Simulation summary

crystal	symmetry	theory	bulk modulus [GPa]	measured
Mg4Co7As6	Im-3m, #229	DFT-r2SCAN	126	-
MnWO4	P2/c	r²SCAN+U	139	bulk modulus = 131 GPa (single crystal, high-pressure single-crystal diffraction of Macavei and Schulz)
Sc2PdCu	P4/mmm, #123	DFT-r2SCAN	108	-
CuAlSTe	Cc, #9	DFT-PBEsol	72	-
MnZrS4	P2/m, #10	r²SCAN+rVV10	37	-
C2PN3Cl4	Cmcm, #63	r²SCAN+rVV10	13	-
Ca3InP3	Pnma, #62	DFT-r2SCAN	52	-
HfNbAg	I4mm, #107	DFT-r2SCAN	131	-
SrCa14Mg	P4/mmm	DFT-r2SCAN	18	-
Co3Si	Fm-3m	DFT-r2SCAN	225	-
C10H10CoN4O4	P2_1/c, #14	r²SCAN+rVV10	36	-
BaMoO3	P4/mmm, #123	r²SCAN+U	176	-